The element tantalum (Ta) has an atomic electron affinity of 0.33 eV. The atomic electron affinity of tungsten (W) is 0.82 eV. Rhenium (Re)'s atomic electron affinity is 0.060 eV. Osmium (Os)'s atomic electron affinity is 1.08 eV.